DFT results

## Mo2AsSb (space group P-6m2)
WC results
calculated band gap: 0.00 eV

## HfO8Ti2V (space group Cmm2)
PET-OMat-S (machine-learned potential) results
remark: without LO-TO splitting
highest zone-center phonon: 770 cm-1

## PaTe3 (space group P21/m)
rev-vdW-DF2 results
formation energy: -0.74 eV/atom

## BeZnSeTe (space group P3m1)
PET-MAD-S 1.6 (machine-learned potential) results
shear modulus (Hill average): 34.42 GPa
Young's modulus (Hill average): 86.06 GPa
elastic constant C11: 104.5 GPa
elastic constant C12: 37.32 GPa
elastic constant C13: 25.37 GPa
elastic constant C33: 132.1 GPa

## L12 Rh3Zr (space group Pm-3m)
r2SCAN meta-GGA results
density: 10.95 g/cm³
cohesive energy: 6.24 eV/atom
states at Fermi level: 0.81 per eV per atom

## antifluorite rubidium selenide, biaxially strained by -2.25% in the (001) plane, cell otherwise fixed
r2SCAN meta-GGA results
mean distance to the nearest neighbour: 3.435 Å
shortest distance from Rb to its first shell of neighbours: 3.435 Å
longest distance from Rb to its first shell of neighbours: 3.435 Å

## As3Cd2Sr2 (space group C2/m)
r2SCAN+rVV10 results
magnetic moment: 0.00 μB/atom

## NbRe (space group Cmme)
vdW-DF results
volume: 16.9 Å³/atom

## AgPd (space group P4/mmm), in the PdZn lattice
rVV10 results
resistivity times mean free path, ρλ (along c): 13.08 10⁻¹⁶ Ω m²

## lead(II) oxide (space group Pmn21), sheet, 1L nanosheet
DFT (PBE) results
calculated smallest direct gap: 2.398 eV
observed: bulk PbO (P4/nmm): smallest direct gap 2.84 eV (300 K, optical absorption)

## BaMg4Si2 (space group Cmmm)
r2SCAN+rVV10 results
density: 2.93 g/cm³
energy above competing phases: 33 meV/atom
cohesive energy: 3.01 eV/atom
states at Fermi level: 0.28 per eV per atom

## ISe2Tl5 (space group I4/mcm)
HSE06+D3 results
calculated least direct gap: 0.88 eV
density: 8.87 g/cm³
energy above competing phases: -9 meV/atom

## SrPt3P (space group P4/nmm)
r2SCAN, from the optical spectrum results
plasma energy of the free electrons: 3.66 eV

## cubic BAs (space group F-43m), +1.5% biaxial strain in the (001) plane
DFT (PBEsol) results
density: 5.137 g/cm³
mean distance to the nearest neighbour: 2.080 Å
shortest distance from B to its first shell of neighbours: 2.080 Å
longest distance from B to its first shell of neighbours: 2.080 Å
strain normal to the (001) plane: -0.777 %
observed: unstrained BAs (zincblende, F-43m): density 5.22 g/cm³ (300 K)

## magnesium chromite (space group Fd-3m), gap: HSE06, wavelength: 589, thickness: 500
r2SCAN+U with independent particles and HSE06's gap results
electronic permittivity by independent particles: 3.92

## FeH2O4Sc (space group Fdd2)
r2SCAN meta-GGA results
largest atomic moment: 3.85 μB
magnetisation: 0.00 T
lead of parallel spins over the best other order: -66 meV per magnetic atom